Calculated properties

1. NiAs-type AlAs, ε_[0001] = -1%, uniaxial: r²SCAN volume 18.0 Å³/atom [experiment: unstrained AlAs (F-43m): volume = 22.67 Å³/atom (diffraction)]
2. tetragonal Hg2SiSe4 (space group I-42m): HSE06 volume 28.4 Å³/atom
3. cubic Dy5Sc3Ir2In2 (space group F-43m): PBEsol volume 24.0 Å³/atom
4. rock-salt TaC (space group Fm-3m): r²SCAN volume 11.1 Å³/atom [experiment: volume = 11.04 Å³/atom (diffraction)]
5. hexagonal LaRu2 (space group P63/mmc): r²SCAN volume 18.8 Å³/atom [experiment: LaRu2 (Fd-3m): volume = 19.10 Å³/atom (diffraction)]
6. tetragonal BaSb4O6 (space group P4/mmm): SevenNet-l3i5 (machine-learned potential) volume 16.5 Å³/atom
7. tetragonal Nb3W2Al (space group P4/mmm): WC volume 16.7 Å³/atom
8. trigonal HfV8Mo2W (space group P3m1), 5 GPa: MACE-MPA-0 (machine-learned potential) volume 14.3 Å³/atom
9. rhombohedral BaPbPCl (space group R3m): TM volume 31.5 Å³/atom
10. tetragonal Ti5B2Sb (space group I4/mcm): r²SCAN volume 14.6 Å³/atom
11. Zr2AgAuZn2 (space group Amm2): r²SCAN volume 17.7 Å³/atom
12. Ti2V3 (space group Fmmm): MACE-MPA-0 (machine-learned potential) volume 14.8 Å³/atom